Computed values

TiAl4O8 (space group C2/m), p-type conduction
functional: HSE06 with spin–orbit coupling
remark: The holes are so heavy that they may hop rather than move in bands, which the calculation assumes
Seebeck coefficient at 900 K and a carrier concentration of 1e+18 cm⁻³: 847 μV/K
Seebeck coefficient at 900 K and a carrier concentration of 1e+19 cm⁻³: 649 μV/K
Seebeck coefficient at 900 K and a carrier concentration of 1e+20 cm⁻³: 451 μV/K
Seebeck coefficient at 900 K and a carrier concentration of 1e+21 cm⁻³: 254 μV/K

Sn3Ag3Ge2P6 (space group I-43m)
functional: r2SCAN
G-modulus: 31 GPa
Young's modulus: 79 GPa

Ni4TiHf2As4 (space group Pm)
functional: r2SCAN
number of electrons in occupied 4s states per As atom: 1.5
occupied As 4s band center relative to the Fermi level: -12.41 eV
number of electrons in occupied 4p states per As atom: 3.8
occupied As 4p band center relative to the Fermi level: -4.61 eV

FeCo2Pb (space group Fm-3m)
functional: r2SCAN
elastic-constant Debye temperature TD: 315.1 K

WAcTmO6 (space group P312), H_i
functional: r²SCAN with HSE06 band edges
remark: 4f levels left out
donor level (0/+) above Ev: 3.58 eV
donor level (0/+) below Ec: 1.10 eV

In2BaTe4 (space group Cccm), at 600 K
functional: r²SCAN+rVV10
frequency at which the normalised accumulated lattice thermal conductivity reaches 50%: 26 cm^-1
frequency at which the normalised accumulated lattice thermal conductivity reaches 90%: 72 cm^-1

In3Zn2Sc3 (space group P-62m)
functional: r2SCAN
remark: metallic, and in good metals electrons carry most of the heat
B/G: 1.74
longitudinal wave velocity: 4.65 km s⁻¹
shear wave velocity: 2.66 km s⁻¹
average speed of sound: 2.95 km s⁻¹
Debye characteristic temperature: 321 K
theoretical minimum κL: 0.74 W m-1 K-1

InTl2P2S7 (space group C2/m)
functional: r²SCAN+rVV10
computed lowest direct bandgap including spin-orbit interaction: 2.12 eV

TiSn2 (space group Fddd)
functional: r2SCAN
magnetic moment per atom: 0.00 μ_B/atom

Pt5Mn2Li (space group Cmmm)
functional: r2SCAN
compression modulus: 180 GPa

ZnNi3La3 (space group Cmcm), isolated Sn solute atom
functional: r2SCAN
remark: it replaces Zn; with a chemical potential of -0.55 eV for the replaced atom
solution energy relative to the elemental solute: -1.49 eV

PtNi3Si4(210) surface (space group P21/m), no spin
functional: r2SCAN
γ_surf: 1.74 J m⁻²

trigonal BaMg2Bi2 (10-11) on a cubic hafnium oxide (110) substrate, fit 2
functional: r²SCAN+rVV10 with HSE06 band edges
Ev(BaMg2Bi2) - Ev(HfO2): 4.20 eV
Ec(BaMg2Bi2) - Ec(HfO2): -0.663 eV

Zr2Te3SeCl4 (space group Cm)
functional: rVV10
highest zone-center phonon frequency of the computed cell: 264.6 cm^-1
alloy formation enthalpy from the C2/m parent compounds ZrSe2Cl2 and ZrTe2Cl2: -5.900 meV/atom

GaAg2LaGe(111) surface (space group P4/nmm)
functional: r2SCAN
remark: perhaps lowered by a distortion
γ_surf: 1.02 J m⁻²

Ir3Te (space group P4/nmm)
functional: r2SCAN
G-modulus: 46 GPa
Young's modulus: 110 GPa

PtPdY2 (space group P4/mmm)
functional: r2SCAN
DOS at EF: 0.54 per eV per atom

ZnAgPO4 (space group P21/c), O_i, in the growth that favours it most
functional: r²SCAN with HSE06 band edges
formation energy (EF = Eg/2): 2.79 eV

zircon VTbO4
functional: r²SCANh
isotropic shear modulus: 54.2 GPa
orientation-averaged Young's modulus: 145 GPa
isotropic Poisson ratio ν: 0.334
C11: 266 GPa
C12: 49.2 GPa
C13: 91.0 GPa
lab value: C11 240 GPa, C12 55 GPa

KCaBe2B2O6F (space group P-31c), at 600 K
functional: r2SCAN
3rd-order/2nd-order force ratio in percent for thermal displacements with classical statistics: 19
percentage contribution of four-phonon processes to the scattering of heat-carrying phonons: 20
wave-like tunneling share of κL in percent: 30

NiPtCu8 (space group P4/m), +0.8% biaxial strain in the (001) plane
functional: PBEsol
lowest optical-branch frequency at the BZ center (negative for an imaginary mode): 113.7 cm^-1

Si0.867Tc0.133C (space group F-43m), random solid solution
functional: r2SCAN
average nearest-neighbor distance d(Si–C): 1.89 Å
average nearest-neighbor distance d(Tc–C): 2.02 Å

IrBiO4 (space group C2/c)
functional: r2SCAN
(ρλ)_max (worst transport axis): 119 ×10⁻¹⁶ Ω m²

NpTl2F6 (space group Cmcm)
functional: r²SCAN+U
number of electrons in occupied 6s states per Tl atom: 1.8
occupied Tl 6s band center relative to the valence band maximum: -2.63 eV
number of electrons in occupied 6p states per Tl atom: 0.4
occupied Tl 6p band center relative to the valence band maximum: -3.90 eV
number of electrons in occupied 6d states per Np atom: 1.2
occupied Np 6d band center relative to the valence band maximum: -4.67 eV